compound, space group, system, experimental value, method, V/N [Å³ per atom]
Sn2Zn2TeSSe2, P3m1, at 6 GPa, -, optPBE-vdW, 25
ScMg16Al12, I-43m, -, -, r2SCAN meta-GGA, 20
Zr4CN, Cmmm, -2% biaxial strain in the (010) plane, -, TPSS, 16
Ba2Mg12In5, R-3m, -, -, r2SCAN meta-GGA, 26
Ba2PtO4, Cmmm, -, -, r2SCAN meta-GGA, 20
MgMnV(PO4)2F2, P-1, -, -, r2SCAN+U, 12
Y3Co3Sn, Cmcm, -, -, DFT (PBEsol), 19
CuFe7Si4O16, Pc, -, -, r2SCAN+U, 11
CdSnAsSb, I212121, -, -, HSE06 hybrid DFT, 31
Cu2SiF8, C2/m, -, -, r2SCAN+U+rVV10, 12
In3AlN2As2, Cm, -, -, DFT (PBEsol), 21
KHCl2, R-3m, -, -, PET-MAD-S 1.6 (machine-learned potential), 31
BaCu4As2, Cmmm, at 5 GPa, BaCu4As2 (R-3m) at ambient pressure: volume = 18.09 Å³/atom (diffraction), r2SCAN meta-GGA, 17
CaPdCu2Si, Imm2, -, -, r2SCAN meta-GGA, 17
ScInGa2N4, P3m1, -, -, BEEF-vdW, 14
RuOsAl6, Cmmm, -, -, HSE06 hybrid DFT, 17
Cr3Pd, Pm-3n, -, -, TM, 12
Ti2H3Se, P-3m1, -, -, r2SCAN meta-GGA, 11
Pd14AuZn, Amm2, -, -, r2SCAN meta-GGA, 15
LiBrF2, P63/mmc, -, -, r2SCAN meta-GGA, 15
LaAl12, I4/mmm, -, -, r2SCAN meta-GGA, 18
ordered K0.875Li0.125Si, Pa-3, -, -, r2SCAN meta-GGA, 30
MoNi2Rh, Pmm2, -, -, r2SCAN meta-GGA, 12
Mg8AgAu2, C2/m, -, -, r2SCAN meta-GGA, 21
MnRh2Ga, Fm-3m, -, -, r2SCAN meta-GGA, 14
Rb2MgThSe4, P2/m, -, -, PET-OMat-S (machine-learned potential), 31
MoCo3, P-6m2, -, MoCo3 (P63/mmc): volume = 11.69 Å³/atom (diffraction), r2SCAN meta-GGA, 12
TiNbSnC, P63mc, -, -, r2SCAN meta-GGA, 15
CaSc2Pt3, P4/mmm, -, -, r2SCAN meta-GGA, 19
TbRhIn, P-62m, -, volume = 21.02 Å³/atom (diffraction), r2SCAN meta-GGA, 21
Cd2ZnSe3, Imm2, -, -, Stillinger-Weber (force field), 26
ordered Mg0.5Cd0.5S, P3m1, +1% biaxial strain in the (10-10) plane, -, PET-OMAD-S (machine-learned potential), 24